DFT results

r²SCAN run on TaMoRhPt (#47) finished: bulk modulus = 279 GPa
PBE0 run on cubic scandium(III) oxide (#206), magnesium-on-scandium substitution (Mg_Sc) finished: transition level above valence band (0/-1) = 1.08 eV
HSE run on alpha-quartz SiO2 (P3221), S on O's site next to interstitial Cu (remark: the host may rearrange around S_O–Cu_i(-1); the host may rearrange around Cu_i(-1)) finished: binding energy (positive if they attract) (Fermi level at the conduction band's bottom) = 0.62 eV
r2SCAN+rVV10 run on PtS2 on MoS2 finished: binding energy = 16.15 meV/Å², spacing = 3.395 Å, interface dipole = 0.012 eV
r²SCAN run on Zn₂P₂S₇ (#5) finished: electronic permittivity = 5.31, ionic permittivity = 2.95, refractive index = 2.31, birefringence = 0.142, reflectance below the gap = 0.156, electronic polarisability = 33.6 Å³ per formula unit
r²SCAN run on HfNbGa6 (P4/mmm) finished: interband ε2 (0.5 eV) = 29, interband ε2 (0.75 eV) = 24, interband ε2 (1 eV) = 20, interband ε2 (1.25 eV) = 20, interband ε2 (1.5 eV) = 22, interband ε2 (2 eV) = 23
r2SCAN+rVV10 run on Ba₂SeF₂ (#139) finished: electron mass (in the ab plane) = 1.1 m_e, electron mass (along c) = 0.73 m_e
r2SCAN+rVV10 run on melt-quenched amorphous Hf₀.₈₁Ba₀.₁₉O₁.₈₁ (remark: a learned potential made the glass) finished: density = 8.37 g/cm³
r²SCAN run on Cs2RbGaF6 (Fm-3m) finished: mean Bader basin volume (Cs) = 34.8 Å³, mean Bader basin volume (Rb) = 23.2 Å³, mean Bader basin volume (Ga) = 6.5 Å³, mean Bader basin volume (F) = 15.4 Å³
HSE run on Cu₂ZnSiTe₂S₂ (#42) finished: calculated band gap = 0.96 eV
optB86b-vdW run on PbSnC₄N₂H₁₆I₆ (#1) finished: density = 3.74 g/cm³, energy above competing phases = 39 meV/atom
Boltzmann equation in r2SCAN, with Sn's mass set to 219 run on Mg₅SnO₄(BO₃)₂ (#10), temperature: 300, mass of: Sn, mass: 219.0 finished: mean lattice thermal conductivity at 300 K by the Boltzmann equation in r2SCAN, with one element's mass changed = 12.21 W/(m K), lattice thermal conductivity in its best direction at 300 K by the Boltzmann equation in r2SCAN, with one element's mass changed = 20.66 W/(m K), lattice thermal conductivity in its worst direction at 300 K by the Boltzmann equation in r2SCAN, with one element's mass changed = 4.42 W/(m K), ratio of the best direction's lattice thermal conductivity to the worst's at 300 K by the Boltzmann equation in r2SCAN, with one element's mass changed = 4.67, mean lattice thermal conductivity with one isotope of each element at 300 K by the Boltzmann equation in r2SCAN, with one element's mass changed = 12.71 W/(m K), mean width of the phonons, as a share of their frequency, at 300 K by the Boltzmann equation in r2SCAN, with one element's mass changed = 1.40 %
r2SCAN+rVV10 run on C₁₀H₁₀Br₂Cu₂N₂ (#2) finished: formation energy = -0.10 eV/atom
r²SCAN run on melt-quenched amorphous Al₀.₃₃Ge₀.₂₈Si₀.₂₆La₀.₁₃O₁.₇₇ (remark: a learned potential made the glass) finished: static dielectric constant = 8.800
GGA-PBEsol run on AlRuGa (#63) finished: lowest optical phonon at the zone centre (negative if imaginary) = 129.6 cm⁻¹
r2SCAN with HSE06 band edges run on CaAu2O4 (I41/a), N on O's site, in equilibrium with the phases into which the crystal would decompose finished: formation energy with Fermi level at valence band top (charge +1) = 3.21 eV, formation energy with Fermi level at valence band top (charge 0) = 3.71 eV, formation energy with Fermi level at valence band top (charge -1) = 6.27 eV
r²SCAN run on ErAgW₂O₈ (#12) finished: volume = 12.5 Å³/atom [experiment: volume = 12.60 Å³/atom (diffraction)]
r²SCAN run on Sc₆CN₂S₃ (#12) finished: bulk modulus = 143 GPa
r²SCAN run on Mg₁₇Zn₁₁Si (#8) finished: mean Bader charge (Mg) = 1.41 e, mean Bader charge (Zn) = -1.99 e, mean Bader charge (Si) = -2.11 e
r2SCAN and r2SCAN+rVV10 run on BaSrAuAs (#216) (remark: signs depend on the cell's orientation) finished: ions' part of the Pockels coefficient (r41) = 1.07 pm/V
r²SCAN run on Sc2Pd2GaAl3 (Cm) finished: electrons per atom (filled shells, Ga 4p) = 2.5, band centre from the Fermi level (filled shells, Ga 4p) = -2.98 eV, electrons per atom (filled shells, Al 3p) = 2.3, band centre from the Fermi level (filled shells, Al 3p) = -3.02 eV
r2SCAN+rVV10 run on ordered KI₀.₂Br₀.₈ (#139) finished: electron effective mass = 0.39 m_e
GAM run on Ge₃S₂I₂ (#12), two-dimensional (2D) nanosheet, 2 ML finished: surface ionization energy = 5.08 eV
r2SCAN+rVV10 run on C₁₇H₁₀ClN₃O₂ (#2) finished: field gradient Vzz (Cl) = 35.1 ×10²¹ V/m², field gradient's asymmetry (Cl) = 0.11, quadrupole coupling size (Cl) = 69.4 MHz, highest NQR line (Cl) = 34.8 MHz
r2SCAN with HSE06 band edges run on CuMg₂GaSe₄ (#121), antisite copper on the magnesium sublattice (Cu_Mg), at the defect's most favorable μ limit finished: formation energy with Fermi level at valence band top (charge -1) = 1.29 eV
r2SCAN+rVV10 with HSE06 band edges run on LiF(100) (Fm3̄m)/FeP₂(101) (Pnnm) junction finished: valence offset (film less substrate) = -4.30 eV, conduction offset (film less substrate) = 5.94 eV
r2SCAN+rVV10 run on Cs₃Ge₂I₄Br₃ (#71) finished: formation energy = -1.19 eV/atom
GGA-PBEsol run on Zn3SeTe2 (Cc) finished: bulk modulus = 55 GPa
r2SCAN+rVV10 with HSE06 band edges run on cesium hexachlorogermanate (Cs₂GeCl₆) (#225), aluminum-on-germanium substitution (Al_Ge), at the defect's most favorable μ limit finished: formation energy with Fermi level at valence band top (charge +1) = 0.82 eV, formation energy with Fermi level at valence band top (charge 0) = 0.88 eV, formation energy with Fermi level at valence band top (charge -1) = 2.90 eV
r2SCAN+rVV10 run on P63/mmc Nb2AlC(0001) on Pm-3m SrMnO3(111) finished: shortest distance across = 2.04 Å, interface dipole = 0.78 eV
r²SCAN run on La₂Pd₄CuSn₃ (#115) finished: colour CIELAB (L*) = 76, colour CIELAB (a*) = -6, colour CIELAB (b*) = 11, colour CIELAB (C*) = 12
r²SCAN run on Ba3BiIr2O9 (C2/c) finished: bulk modulus = 123 GPa